First-principles data

## Rh2O3(II), N on the O site (NO), position 8d, fractional coordinates 0.15, 0.11, 0.39, growth limit with the lowest E_form for this defect
r²SCAN with HSE06 band edges results
formation energy with Fermi level at valence band top (charge -1): 3.05 eV

## CrB-type VB, under uniaxial strain of -0.8% in the [010] direction
PET-OMAD-S (machine-learned potential) results
lowest optical phonon at the zone centre (negative if imaginary): 285.2 cm⁻¹

## Tl3BrCl2 (space group Immm)
r²SCAN+rVV10 results
quadrupole coupling size (Cl): 0.419 MHz
highest NQR line (Cl): 0.224 MHz

## Hf2Cr3Mn (space group C2/m)
r2SCAN results
site moments (Hf): -0.04 μB
site moments (Mn): 2.91 μB

## Li3BiO4 (space group P2/c)
HSE06 results
theoretical smallest direct gap: 3.431 eV
hole mass (harmonic mean over directions): 1.359 m_e

## LiHg3 (space group P63/mmc)
r2SCAN results
unscreened plasma energy of free electrons: 6.58 eV
least unscreened plasma energy over polarisations: 6.08 eV
plasmonic quality −ε1/ε2 at 633 nm: 0.62
sunlight absorbed by an opaque piece: 25 %
daylight through a 10 nm film: 17 %
mean interband ε2 from 800 to 2500 nm: 36

## YOF (space group P21/m)
r2SCAN results
volume: 14.1 Å³/atom
measured: YOF (R-3m): volume 13.10 Å³/atom (diffraction)

## silver subfluoride (Ag2F)
r2SCAN results
nearest neighbours (Ag–F): 2.46 Å